zinc-blende copper monobromide
functional: SevenNet-0 (machine-learned potential)
volume: 23.1 Å³/atom
measured: volume = 23.09 Å³/atom (diffraction)